Simulation summary

[hybrid DFT (HSE06)] Mn3ICl7 [Cm]: maximum absolute site-projected moment within Mn spheres = 4.24 Bohr magnetons, maximum absolute site-projected moment within I spheres = 0.21 Bohr magnetons
[hybrid DFT (HSE06)] C8H14CoO12 [P-1]: maximum absolute site-projected moment within Co spheres = 2.64 Bohr magnetons
[hybrid DFT (HSE06)] Fe2I8RbTl [C2/m]: maximum absolute site-projected moment within Fe spheres = 3.88 Bohr magnetons, maximum absolute site-projected moment within I spheres = 0.13 Bohr magnetons
[hybrid DFT (HSE06)] AgBaCl8Sr2 [P-1]: maximum absolute site-projected moment within Ag spheres = 0.41 Bohr magnetons, maximum absolute site-projected moment within Cl spheres = 0.13 Bohr magnetons
[hybrid DFT (HSE06)] BiO4W [Cmcm]: maximum absolute site-projected moment within W spheres = 0.12 Bohr magnetons
[hybrid DFT (HSE06)] IrBr3Cl [Cc]: maximum absolute site-projected moment within Ir spheres = 0.46 Bohr magnetons, maximum absolute site-projected moment within Br spheres = 0.15 Bohr magnetons, maximum absolute site-projected moment within Cl spheres = 0.10 Bohr magnetons
[hybrid DFT (HSE06)] Cl6LiNaU [P-31c]: maximum absolute site-projected moment within U spheres = 1.88 Bohr magnetons
[hybrid DFT (HSE06)] MnO8SnSr4 [P4/mmm]: maximum absolute site-projected moment within Mn spheres = 2.64 Bohr magnetons
[hybrid DFT (HSE06)] LiAgUCl6 [P-31c]: maximum absolute site-projected moment within U spheres = 1.88 Bohr magnetons
[hybrid DFT (HSE06)] BaCoRhGe2 [I-4m2]: maximum absolute site-projected moment within Co spheres = 1.65 Bohr magnetons
[hybrid DFT (HSE06)] InCrF4 [C2/c]: maximum absolute site-projected moment within Cr spheres = 2.41 Bohr magnetons
[hybrid DFT (HSE06)] Ag6Cl12Ni [R-3]: maximum absolute site-projected moment within Ni spheres = 1.68 Bohr magnetons
[hybrid DFT (HSE06)] S4Se2TaW2 [P3m1]: maximum absolute site-projected moment within Ta spheres = 0.36 Bohr magnetons
[hybrid DFT (HSE06)] Mn2Fe3Cr(PO4)6 [P1]: maximum absolute site-projected moment within Mn spheres = 4.28 Bohr magnetons, maximum absolute site-projected moment within Fe spheres = 4.02 Bohr magnetons, maximum absolute site-projected moment within Cr spheres = 1.73 Bohr magnetons, maximum absolute site-projected moment within O spheres = 0.10 Bohr magnetons
[hybrid DFT (HSE06)] O6Ra2WY [R-3m]: maximum absolute site-projected moment within W spheres = 0.42 Bohr magnetons
[hybrid DFT (HSE06)] SrNbF6 [C2]: maximum absolute site-projected moment within Nb spheres = 0.49 Bohr magnetons
[hybrid DFT (HSE06)] Co(NO3)2·2H2O [P21/c]: maximum absolute site-projected moment within Co spheres = 2.63 Bohr magnetons
[hybrid DFT (HSE06)] Ba2YFeO5 [P21/c]: maximum absolute site-projected moment within Fe spheres = 3.76 Bohr magnetons, maximum absolute site-projected moment within O spheres = 0.18 Bohr magnetons
[hybrid DFT (HSE06)] F6Fr2Mo [I4/mmm]: maximum absolute site-projected moment within Mo spheres = 1.09 Bohr magnetons
[hybrid DFT (HSE06)] CsF6MoV [Imma]: maximum absolute site-projected moment within V spheres = 2.25 Bohr magnetons, maximum absolute site-projected moment within Mo spheres = 1.74 Bohr magnetons
[hybrid DFT (HSE06)] Cu3Fe2(SeO3)6 [P21/c]: maximum absolute site-projected moment within Fe spheres = 4.02 Bohr magnetons, maximum absolute site-projected moment within Cu spheres = 0.77 Bohr magnetons, maximum absolute site-projected moment within O spheres = 0.11 Bohr magnetons
[hybrid DFT (HSE06)] Be2CsF8Ti [P-1]: maximum absolute site-projected moment within Ti spheres = 0.73 Bohr magnetons
[hybrid DFT (HSE06)] MnO4V2 [P21/c]: maximum absolute site-projected moment within Mn spheres = 4.29 Bohr magnetons, maximum absolute site-projected moment within V spheres = 1.49 Bohr magnetons [expt.: MnO4V2 (Fd-3m): ordered moment = 4.2 μB (for Mn, roughly, at 5 K, by neutron diffraction, on a powder); MnO4V2 (tetragonal distorted spinel, I41/a): ordered moment = 0.95 μB (single crystal, for V, single-crystal neutron diffraction)]
[hybrid DFT (HSE06)] AuN3Y4 [P63/mmc]: maximum absolute site-projected moment within Au spheres = 0.11 Bohr magnetons